Calculated properties

Q: What does rSCAN give for Zr$_3$Sn (#221)?
A: The volume is 22.2 Å³/atom.
When Zr3Sn (Pm-3n) is measured, the volume is 22.31 Å³/atom (diffraction).

Task: estimate the r²SCAN result for Ti$_4$VBi$_2$ (#140).
Answer: volume 20.5 Å³/atom

Task: estimate the HSE06 result for Ti$_3$GaC (#221) (-1.5% isotropic strain within the (001) plane).
Answer: volume 13.7 Å³/atom

Task: estimate the r²SCAN result for TiNi$_2$Cu (#59).
Answer: volume 11.8 Å³/atom

Q: What does r²SCAN give for LiSc$_3$Rh$_8$Ga$_4$ (#221)?
A: The volume is 14.3 Å³/atom.

Task: estimate the r²SCANh result for Cs2Au2CdP2 (C2/m).
Answer: volume 38.2 Å³/atom

Task: estimate the r²SCAN result for Cs2PdH3Cl (Amm2).
Answer: volume 25.0 Å³/atom

Q: What does r²SCAN give for Ba$_3$SrSb$_2$O$_9$ (#164)?
A: The volume is 15.3 Å³/atom.
Measurements on Ba3SrSb2O9 (P-1) find a volume of 16.27 Å³/atom (298 K, diffraction).

Q: What does HSE06 give for RhCu$_2$Al$_4$ (#65)?
A: The volume is 14.4 Å³/atom.

Q: What does mBEEF give for CrAu$_3$ (#139)?
A: The volume is 16.4 Å³/atom.

Task: estimate the PET-OMat-S (machine-learned potential) result for Cu$_6$Fe$_2$SnS$_8$ (#115) (+3% isotropic strain within the (001) plane) (remark: not the ground state).
Answer: volume 18.4 Å³/atom
As measured, unstrained Cu6Fe2SnS8 (P-4m2) has a volume of 18.22 Å³/atom (diffraction).

Task: estimate the r²SCAN result for Lu3Sc4MgIr8 (P4/mmm).
Answer: volume 17.1 Å³/atom

Q: What does r²SCAN give for Ca$_2$LaSbN (#123)?
A: The volume is 24.1 Å³/atom.

Task: estimate the r²SCAN result for BaPtGeO6 (P312).
Answer: volume 14.7 Å³/atom

Task: estimate the PET-MAD-S 1.6 (machine-learned potential) result for CaMoSe4 (I4_1/a, No. 88).
Answer: volume 27.2 Å³/atom

Task: estimate the MACE-MPA-0 (machine-learned potential) result for CrMoB (#127) (superlattice with 1/1 periodicity).
Answer: volume 10.8 Å³/atom

Task: estimate the r²SCAN+rVV10 result for ZrTe$_6$Cl$_6$ (#57).
Answer: volume 30.4 Å³/atom
In the lab, ZrTe6Cl6 (Pbcm) shows a volume of 30.28 Å³/atom (diffraction).

Q: What does HSE06 give for SrNb$_2$N$_4$ (#11)?
A: The volume is 14.2 Å³/atom.

Q: What does LDA give for V$_6$RhSi (#200)?
A: The volume is 12.6 Å³/atom.

Task: estimate the HSE12s result for La3N2S (P-3m1).
Answer: volume 20.5 Å³/atom

Q: What does HSE12 give for Pt$_2$RhAl (#123)?
A: The volume is 14.1 Å³/atom.

Q: What does r²SCAN give for Sr$_3$Zn$_2$Sn$_2$ (#71)?
A: The volume is 31.0 Å³/atom.

Task: estimate the r²SCAN result for MnPd3Cu2 (Cmmm).
Answer: volume 13.7 Å³/atom

Task: estimate the r²SCAN result for FeCoGaGe (F-43m).
Answer: volume 11.9 Å³/atom